formula & symmetry & case & functional & remark & result & experiment \\
\hline
HfS2 on ZrS2 & - & - & r2SCAN+rVV10 with HSE06 band edges & this method failed a lab check: barrier for holes & ΔE$_v$ (ZrS$_2$ relative to HfS$_2$) -0.109 eV & - \\
ThBaCs$_2$S$_4$ & P2/m, no. 10 & - & r2SCAN+rVV10 & - & V/N 33.8 Å³ per atom & - \\
V$_2$TaRbO$_8$ & Pnma, no. 62 & - & DFT-r2SCAN & - & principal component of the electric field gradient at the rubidium site 1.43 ×10²¹ V/m²; η$_Q$(Rb) 0.86; Rb quadrupolar coupling magnitude 4.63 MHz; highest nuclear quadrupole resonance frequency of rubidium 2.58 MHz; principal component of the electric field gradient at the tantalum site -4.61 ×10²¹ V/m²; η$_Q$(Ta) 0.29 & - \\
MoCu$_3$Se$_4$ & P-43m, no. 215 & - & DFT-r2SCAN & - & formation energy -0.35 eV per atom & - \\
SrTe2O6 & R3 & - & MACE-MPA-0+D3(BJ) (machine-learned potential) & - & formation energy -1.68 eV per atom & - \\
half-Heusler PtTiGe & F-43m, no. 216 & - & SCAN+rVV10 & - & electron effective mass 0.57 m0 & - \\
Zn$_4$Au$_3$AgLa$_2$ & P-4m2, no. 115 & - & DFT-r2SCAN & - & bulk modulus B$_0$ 90 GPa & - \\
PtZnBaTe$_3$ & P4/nmm, no. 129 & - & DFT-r2SCAN & - & magnetization M 0.00 μ_B/atom & - \\
C6H12CaO12Zn & C2/c & - & r2SCAN+rVV10 & - & oxygen 2p occupation number per atom 4.9; occupied O 2p band centre relative to the VBM -3.22 eV & - \\
Os(0001) on HfO2(−111) (baddeleyite structure) & - & - & r2SCAN+rVV10 & - & interfacial distance 1.59 Å & - \\
PtRh$_2$Ta & P4/mmm, no. 123 & - & DFT-r2SCAN & - & η$_Q$(Ta) 0.00; principal component of the electric field gradient at the rhodium site -3.42 ×10²¹ V/m²; η$_Q$(Rh) 0.32 & - \\
Ga$_2$CuAgSe$_4$ & I-4, no. 82 & - & r2SCAN+SOC & The undoped crystal's own electrons and holes change the coefficient by 10 μV/K or more up to 10¹⁸ per cm³ at 600 K and up to 10¹⁹ at 900 K, and the second set's often at heavier doping and lower temperature too. Those values, of which some even have their sign reversed, hang on the gap, and on giving electrons and holes the same relaxation time. r2SCAN usually makes a gap too narrow. HSE06 gives these bands a gap of 1.28 eV & σ/τ (undoped, 300 K) 2.7e-05 ×10¹⁸ per Ω m s; σ/τ (undoped, 600 K) 0.018 ×10¹⁸ per Ω m s; σ/τ (undoped, 900 K) 0.22 ×10¹⁸ per Ω m s & - \\
stannite copper iron tin sulfide & - & - & DFT-r2SCAN & - & effective mass of holes in the a–b plane 1.0 m0 & - \\
PaSe$_2$I$_2$ & C2/m, no. 12 & - & r2SCAN+rVV10 & - & depth of the other spin channel's band edge below the valence band maximum 1.54 eV; energy separation between the spin-up and spin-down conduction band minima 0.39 eV & - \\
AlY$_3$N & Cmcm, no. 63 & neutral point defect V$_{\mathrm{Y}}$ (14-fold site), 30-atom supercell, elemental reference states & DFT-PBEsol & - & defect formation energy 2.95 eV & - \\
TiMnCuO$_4$ & Imma, no. 74 & - & r2SCAN+U & - & bulk modulus B$_0$ 158 GPa & - \\
AmCm$_3$(PO$_4$)$_4$ & Cm, no. 8 & - & DFT-r2SCAN & - & Bader partial charge averaged over Am sites 2.25 e; average Bader charge of Cm 2.26 e; Bader partial charge averaged over P sites 3.88 e; Bader partial charge averaged over O sites -1.53 e & - \\
Al$_2$ZnAg$_8$ & C2/m, no. 12 & - & DFT-r2SCAN & metallic, and in good metals electrons carry most of the heat & bulk/shear modulus ratio 3.58; longitudinal elastic wave velocity (v$_l$) 4.05 km/s; sound velocity v$_T$ (shear mode) 1.83 km/s; mean acoustic wave velocity 2.06 km/s; Θ$_D$ 241 K; κ$_L$,min 0.66 W/m·K & - \\
β-ZrSi & Cmcm & -1.2% uniaxial strain along [010] & HISS & - & computed energy gap 0.00 eV & unstrained ZrSi (B27, Pnma): band gap = 0 eV (metallic, no gap) \\
ScZrRuPt & F-43m & +2% biaxial strain in the (001) plane, other dimensions held & DFT-PBEsol & without LO-TO splitting & top zone-centre optical mode 240 cm⁻¹ & - \\
Os$_3$NiSc$_2$ & R-3m, no. 166 & - & DFT-r2SCAN & - & unscreened Drude plasma energy 3.96 eV; lowest of the three principal unscreened plasma energies 2.20 eV; lowest volume plasmon energy E$_p$ 16.73 eV; −ε$_1$/ε$_2$ at 633 nm 0.08; solar absorptivity of the opaque material 35 %; visible transmittance T$_{vis}$ at a film thickness of 10 nm 12 % & - \\
CaNiP2O7 & P-1, triclinic & - & r2SCAN+U & - & V/N 11.3 Å³ per atom & volume = 11.32 Å³/atom (diffraction) \\
Sc$_3$MnAg$_3$S$_8$ & R-3m, no. 166 & - & DFT-r2SCAN & - & electron effective mass 1.00 m0 & - \\
caesium niobate (CsNbO$_3$) & P2$_1$/c, no. 14 & - & DFT-r2SCAN & - & bulk modulus B$_0$ 44 GPa & - \\